Simulation summary

Within HSE06+D3, monoclinic F4Si (C2/c, monoclinic) is found to have a calculated band gap of 10.3 eV.
Within HSE06, orthorhombic AgCd2InS4 (Pmn21, orthorhombic) is found to have a calculated band gap of 1.9 eV.
Within HSEsol, NbGa3 (I4/mmm) is found to have a calculated band gap of 0.0 eV.
tetragonal Br2Cs2GeI2 (I4/mmm, tetragonal) was studied in HSE06, where its calculated band gap equals 1.8 eV.
tetragonal Al5RhRu4 (P4/mmm, tetragonal) was studied in optB88-vdW, where its calculated band gap equals 0.0 eV.
Within HSE06, orthorhombic CdNaO4P (Pnma, orthorhombic) is found to have a calculated band gap of 4.9 eV.
Within TASK, cubic ClMoS (F-43m, cubic) is found to have a calculated band gap of 1.4 eV.
tetragonal Br5Cs2Mo (P4/mmm, tetragonal) was studied in HSE06 (remark: not the ground state), where its calculated band gap equals 1.6 eV.
Within WC, rhombohedral Cd6S5Te (R3, rhombohedral) is found to have a calculated band gap of 1.0 eV.
HfV2Rh9 (P-3m1) (+1.6% biaxial strain in the (0001) plane) was studied in HSE06, where its calculated band gap equals 0.0 eV.
The (100) surface of YTaAl (P4/nmm) (4.1 Å film) was studied in HSE12, where its calculated band gap equals 0.0 eV.
Within r²SCAN, tetragonal Cu3PtTi8 (P4/mmm, tetragonal) is found to have a calculated band gap of 0.0 eV.
In the lab, P2W (Cmc21) shows a band gap of 0 eV (a metal, no gap). alpha-P2W was studied in BEEF-vdW, where its calculated band gap equals 0.0 eV.
As measured, AlSb (F-43m) has a band gap of 1.65 eV (300 K). AlSb was studied in DD-r²SCANH with spin-orbit coupling, where its calculated band gap equals 1.7 eV.
Within r²SCAN+rVV10, trigonal Bi8CdGe6Se20Sn (P3m1, trigonal) (NM calculation) is found to have a calculated band gap of 0.6 eV.
When ClO3PbV (Pnma) is measured, the band gap is 2.25 eV (powder, diffuse reflectance). Within r²SCANh, orthorhombic ClO3PbV (Pnma, orthorhombic) is found to have a calculated band gap of 3.2 eV.
NiPtGa (C2/m) was studied in r²SCAN, where its calculated band gap equals 0.0 eV.
tetragonal Ir3MgNb2 (P4/mmm, tetragonal) was studied in r²SCAN, where its calculated band gap equals 0.0 eV.
rhombohedral MgRh8Y3 (R3m, rhombohedral) was studied in r²SCAN, where its calculated band gap equals 0.0 eV.
Within r²SCAN+D3(BJ)+SOC, tetragonal BiSc4Se3 (I4/mmm, tetragonal) is found to have a calculated band gap of 0.0 eV.
When AlO3Yb (Pnma) is measured, the optical gap is 5.0 eV (295 K, optical absorption edge). orthorhombic AlO3Yb was studied in r²SCAN, where its calculated band gap equals 0.8 eV.
monoclinic Au2S4Se (P21/m, monoclinic) was studied in HSE06, where its calculated band gap equals 1.3 eV.
Within HSE06, rhombohedral HIRb2Se (R3m, rhombohedral) is found to have a calculated band gap of 4.2 eV.
Within GW (G0W0@PBEsol), CsCl-type CoSi (Pm-3m, cubic) (ε_[001] = -1.6%, uniaxial) is found to have a calculated band gap of 0.0 eV.
Within optPBE-vdW, orthorhombic PdTi3 (Cmcm, orthorhombic) is found to have a calculated band gap of 0.0 eV.
Experimentally, P2SiZn (I-42d) has a band gap of 2.07 eV (chalcopyrite, 298 K, pseudodirect, possibly indirect). Within HSE06, chalcopyrite-type P2SiZn is found to have a calculated band gap of 2.0 eV.
triclinic C18H28N2Si2 (P-1, triclinic) was studied in HSE06, where its calculated band gap equals 3.9 eV.
Within PBEsol, P3O4Br (P4/mmm) is found to have a calculated band gap of 0.0 eV.
Within r²SCAN, tetragonal CoGe2NiPt2 (P-4m2, tetragonal) (same cell size and shape as Pt2NiPdGe2) is found to have a calculated band gap of 0.0 eV.
hexagonal HfReSe2Te2 (P-6m2, hexagonal) was studied in rVV10+SOC, where its calculated band gap equals 0.0 eV.
When Li2O (Fm-3m) is measured, the band gap is 8.0 eV. Li2O (P42/mnm) was studied in HSE06, where its calculated band gap equals 5.2 eV.
triclinic Ag5Au3S4 (P1, triclinic) was studied in HSE06, where its calculated band gap equals 1.9 eV.